Calculated properties

InAlW₂O₈ (P-3m1) by r2SCAN+U (remark: has imaginary modes; without LO-TO splitting) => highest-frequency Γ mode without LO–TO splitting 1043 cm-1
Co2Ta9S6 (P-62m) by DFT-r2SCAN (remark: has imaginary modes; without LO-TO splitting) => highest-frequency Γ mode without LO–TO splitting 430 cm-1
In₂Ga₂S₅Se (C2), uniaxially strained by -4.5% along [100] by MACE-MPA-0 (machine-learned potential) (remark: without LO-TO splitting) => highest-frequency Γ mode without LO–TO splitting 330 cm-1
Li₂GaF₅ (P4/mmm) by DFT-HSE06 (remark: without LO-TO splitting) => highest-frequency Γ mode without LO–TO splitting 685 cm-1
YPSe₃S (P-1) by r2SCAN+rVV10 (remark: without LO-TO splitting) => highest-frequency Γ mode without LO–TO splitting 523 cm-1
RbGeSbBr₆ (P312), +2% strain along the [0001] axis, no transverse cell relaxation by DFT-PBEsol (remark: without LO-TO splitting) => highest-frequency Γ mode without LO–TO splitting 190 cm-1
lizardite Mg₃Si₂O₅(OH)₄ (P6₃cm) by r2SCAN+rVV10 (remark: without LO-TO splitting) => highest-frequency Γ mode without LO–TO splitting 3851 cm-1
Ti₄IrAg (P4/mmm) by MACE-MPA-0 (machine-learned potential) (remark: without LO-TO splitting) => highest-frequency Γ mode without LO–TO splitting 315 cm-1
SrHfO₃ (Imma) by DFT-r2SCAN (remark: has imaginary modes; without LO-TO splitting) => highest-frequency Γ mode without LO–TO splitting 822 cm-1
SrPd₂ZnAl (I-4m2) by PET-OMat-S (machine-learned potential) (remark: without LO-TO splitting) => highest-frequency Γ mode without LO–TO splitting 242 cm-1
LiSCN (Pnma) by r2SCAN+rVV10 (remark: without LO-TO splitting) => highest-frequency Γ mode without LO–TO splitting 2102 cm-1
Mg₂FeH₆ (Fm-3m), under +6.75% shear between [110] and [001] by DFT-r2SCAN (remark: without LO-TO splitting) => highest-frequency Γ mode without LO–TO splitting 1984 cm-1 [measured: unstrained Mg2FeH6 (Fm-3m): highest zone-centre phonon 1873 cm⁻¹ (Raman and inelastic neutron scattering)]
ZrNb₃(PO₄)₆ (R3) by DFT-r2SCAN (remark: has imaginary modes; without LO-TO splitting) => highest-frequency Γ mode without LO–TO splitting 1252 cm-1
Au₂NiGa (P4/mmm), same cell size and shape as Ir₂NiGa by DFT-r2SCAN (remark: without LO-TO splitting) => highest-frequency Γ mode without LO–TO splitting 263 cm-1
GaAl₃BAs₅ (R3m) by DFT-r2SCAN (remark: without LO-TO splitting) => highest-frequency Γ mode without LO–TO splitting 631 cm-1
LiZnNO4 (I-4) by SevenNet-l3i5+D3(BJ) (machine-learned potential) (remark: without LO-TO splitting) => highest-frequency Γ mode without LO–TO splitting 862 cm-1
Ba2LaSbO6 (C2/m) by r2SCAN+D3(BJ)-ATM (remark: without LO-TO splitting) => highest-frequency Γ mode without LO–TO splitting 727 cm-1
Ti₄NbWAl₆ (C2/m) by DFT-HSE06 (remark: without LO-TO splitting) => highest-frequency Γ mode without LO–TO splitting 344 cm-1
NpWO₆ (Pc) by r2SCAN+U (remark: without LO-TO splitting) => highest-frequency Γ mode without LO–TO splitting 1020 cm-1
L12 TiPd₃ (Pm-3m), (111) biaxial strain, ε∥ = +2.4%, ε⊥ = 0 by MEAM (force field) (remark: without LO-TO splitting) => highest-frequency Γ mode without LO–TO splitting 245 cm-1
K₂NaInI₄ (P2/m), +1.5% strain along the [010] axis, no transverse cell relaxation by DFT-r2SCAN (remark: without LO-TO splitting) => highest-frequency Γ mode without LO–TO splitting 129 cm-1
BaTa₂O₃(PO₄)₂ (R-3m) by DFT-r2SCAN (remark: has imaginary modes; without LO-TO splitting) => highest-frequency Γ mode without LO–TO splitting 1196 cm-1
Ba₄Zn₃HgAs₄ (P1), same cell size and shape as Ca₄Zn₃HgAs₄ by DFT-PBEsol (remark: without LO-TO splitting) => highest-frequency Γ mode without LO–TO splitting 250 cm-1
Sn₃PbSi₂ (Imm2), (100) biaxial strain, ε∥ = +3.6%, ε⊥ = 0 by DFT-PBEsol (remark: without LO-TO splitting) => highest-frequency Γ mode without LO–TO splitting 295 cm-1